Computed values

r2SCAN run on Cu6GeAs (Fm-3m) finished: cell volume per atom = 12.6 A^3/atom
r2SCAN run on VFeAs₂ (Pmc2₁, No. 26) finished: cell volume per atom = 14.8 A^3/atom
PBEsol run on La₂LiZnSi₂ (P6̄m2, No. 187) finished: cell volume per atom = 21.7 A^3/atom
PET-OMAD-S (machine-learned potential) run on La₅Ag₄Si (P4/mmm, No. 123) finished: cell volume per atom = 26.0 A^3/atom
PET-OMat-S (machine-learned potential) run on CoNi₂Li (P4/mmm, No. 123) finished: cell volume per atom = 11.3 A^3/atom
r2SCAN run on Pt₃Se (Cmcm, No. 63), P = 12 GPa finished: cell volume per atom = 15.7 A^3/atom
PET-OMat-S (machine-learned potential) run on Pd₂Pt₂CoNi (P4mm, No. 99), superlattice with 1/1 periodicity finished: cell volume per atom = 14.0 A^3/atom
PBEsol run on TiAu₂ (I4/mmm, No. 139) (remark: doubtful: it relaxed to a cell whose proportions differ from the given one's by over 8%) finished: cell volume per atom = 16.4 A^3/atom [expt.: volume 16.74 Å³/atom (diffraction)]
PBEsol run on Au₂CaSiSe₂Te₂ (C2, No. 5) (remark: doubtful: the cell's symmetry or starting geometry may have kept it from a lower structure) finished: cell volume per atom = 25.8 A^3/atom
PBEsol run on LiSrP (Cmcm, No. 63) finished: cell volume per atom = 21.6 A^3/atom
r2SCAN+rVV10 run on Bi₃AsTe₆ (R3m, No. 160) finished: cell volume per atom = 33.2 A^3/atom
r2SCAN run on W15O37N3 (C2/m) finished: cell volume per atom = 13.4 A^3/atom